Crystal; Space group; Method; Remark; ΔE_f [eV atom⁻¹]; experimental value
SrBe2PAs; I4mm; TM; -; -0.7; -
BiInO4; P2_1/c; r²SCAN; -; -1.3; -
NH6AsO4; I-42d; r²SCAN; -; -0.9; formation enthalpy -1052 kJ/mol, or -0.9086 eV/atom (298 K)
LaNiRuSi2; I-4m2; r2SCAN+rVV10; -; -0.8; -
AgHg2AlS4; I-42m; DFT-LDA; doubtful: it includes the strain energy of another functional's geometry; -0.5; -
AgInW2O8; P2/c; r²SCAN; -; -2.0; -
CaAu2Zn9; I4_1/amd; r²SCAN; -; -0.3; -
Ba4SSe3; Pmmm; PET-MAD-S 1.6 (machine-learned potential); -; -2.4; -
AuPd2Sn; I-4m2; DFT-LDA; -; -0.4; -
TiSe3; Cmcm; PET-OMAD-S (machine-learned potential); doubtful: it includes the strain energy of another functional's geometry; -0.9; -
Ca2CoNi3Ge4; P-4m2; r²SCAN; -; -0.5; -
CsTlZrTe2Se; P2_1/c; r²SCAN; -; -1.1; -
TlAg2AlF6; R-3; r²SCAN; -; -2.4; -
CuNbO4; P-1; r²SCAN; -; -1.8; -
CaV2O6; C2/m; r²SCAN; -; -2.8; formation enthalpy -2329 kJ/mol, or -2.682 eV/atom (298 K, Kubaschewski's thermochemical tables)
Hf2MnFeIr2Al2; P-4m2; r²SCAN; -; -0.7; -
KScCr2O8; P-3m1; r²SCAN; -; -2.4; -
zeta-V2O5; C2/m; r²SCAN; -; -2.4; V2O5 (Pmmn): formation enthalpy -1562 kJ/mol (298 K)
Al2BN2Sb; P3m1; rSCAN; doubtful: it includes the strain energy of another functional's geometry; -0.6; -
tetragonal CeC2; I4/mmm; GGA-PBE; -; -0.2; formation enthalpy -97.1 kJ/mol, or -0.335 eV/atom (tetragonal, 298 K)
ordered Cs0.5K0.5CdCl3; Cmcm; r2SCAN+rVV10; -; -1.8; -
CdInGaSiO6; R3; SCAN; doubtful: it includes the strain energy of another functional's geometry; -2.1; -
RbHBrF; Cm; r2SCAN+rVV10; -; -1.8; -
C20H20N6NiO10; P-1; r2SCAN+rVV10; -; -0.3; -
Zn2Nb2Te5; P1; r2SCAN+rVV10; -; -0.5; -
YBiIrSe5; P2_1/m; r2SCAN+rVV10; -; -0.9; -
LaMg2Pt2; I4/mmm; r²SCAN; -; -1.0; -
CaRhSi3; I4mm; GGA-PBEsol; -; -0.7; -
Rb2LiFeF6; Fm-3m; r2SCAN+U; -; -3.0; -
RbNaBeCl4; P2_1/m; r2SCAN+rVV10; -; -2.1; -
NaYPoTe; R-3m; r²SCAN; doubtful: it includes the strain energy of another functional's geometry; -1.5; -
CsTmZnTe3; Cmcm; GGA-PBEsol; -; -1.1; -